First-principles data

Task: estimate the r2SCAN meta-GGA result for rhombohedral GeSb2Se2Te2 in R-3m.
Answer: formation energy 0.06 eV/atom

Task: estimate the BLYP+D3(BJ) result for Cu2InBSe4 in Aem2 (remark: doubtful: it includes the strain energy of another functional's geometry).
Answer: formation energy -0.15 eV/atom

Q: What does r²SCAN+D3(BJ)-ATM give for orthorhombic TiAgCuFr2S4 in C222?
A: The formation energy is -1.24 eV/atom.

Q: What does r2SCAN meta-GGA give for Sr5GaGe2 in I4/mcm?
A: The formation energy is -0.56 eV/atom.

Task: estimate the r²SCAN+U result for SrUCl6 in R-3.
Answer: formation energy -2.35 eV/atom

Q: What does r2SCAN meta-GGA give for a statistically disordered mixed crystal of LaLuxSc1−xO3 (x = 0.25) in Pnma?
A: The formation energy is -3.81 eV/atom.

Task: estimate the r2SCAN meta-GGA result for La3Ag2Ga7 in R-3m.
Answer: formation energy -0.54 eV/atom

Q: What does HSE06 hybrid DFT give for tetragonal iron(III) arsenate in I41md (remark: doubtful: the run may have ended in a false, metastable or unconverged electronic or spin state)?
A: The formation energy is -1.28 eV/atom.
When FeAsO4 (P21/c) is measured, the formation enthalpy is -899 kJ/mol, or -1.553 eV/atom (298.15 K, calorimetry).

Task: estimate the r2SCAN meta-GGA result for hexagonal Mg3BO6H3 in P63/m.
Answer: formation energy -2.29 eV/atom

Task: estimate the HSE06 hybrid DFT result for orthorhombic dipotassium peroxide in Cmce.
Answer: formation energy -1.03 eV/atom
In experiments on K2O2 (Cmce), the formation enthalpy is -494.1 kJ/mol (298.15 K).

Q: What does MS-B86bl give for MnNi2As in P4/mmm (remark: doubtful: it includes the strain energy of another functional's geometry)?
A: The formation energy is -0.26 eV/atom.

Q: What does HSE06 hybrid DFT give for hexagonal Rh2B3 in P63/mmc?
A: The formation energy is -0.22 eV/atom.

Q: What does r2SCAN meta-GGA give for hexagonal GaBa3N3 in P63/m?
A: The formation energy is -0.70 eV/atom.

Q: What does DFT (PBEsol) give for rhombohedral Ru4Sc3Sb in R-3m?
A: The formation energy is -0.54 eV/atom.

Task: estimate the r²SCAN+rVV10 result for ScYPt2 in Amm2 (remark: doubtful: it includes the strain energy of another functional's geometry).
Answer: formation energy -1.29 eV/atom

Task: estimate the DFT (PBEsol) result for rhombohedral GaIn4PSb4 in R3m.
Answer: formation energy -0.03 eV/atom

Q: What does rVV10 give for triclinic C7H5N3S6 in P-1?
A: The formation energy is 0.16 eV/atom.

Q: What does r2SCAN meta-GGA give for rhombohedral Ru3RhTe8 in R-3?
A: The formation energy is -0.40 eV/atom.

Task: estimate the HSE06 hybrid DFT result for rhombohedral AlTiBiLaO6 in R3.
Answer: formation energy -2.74 eV/atom

Q: What does r2SCAN meta-GGA give for BaCuGa in P-6m2?
A: The formation energy is -0.22 eV/atom.

Task: estimate the r²SCAN+rVV10 result for orthorhombic Be4MgSe3S2 in Cmc21.
Answer: formation energy -1.11 eV/atom

Q: What does SevenNet-0 (machine-learned potential) give for Be2Zn2TeS3 in Cm?
A: The formation energy is -0.74 eV/atom.

Task: estimate the optPBE-vdW result for rhombohedral Y5N in R-3m.
Answer: formation energy -0.59 eV/atom

Task: estimate the HSE06 hybrid DFT result for Au2Ni3Sn2 in R-3m.
Answer: formation energy -0.13 eV/atom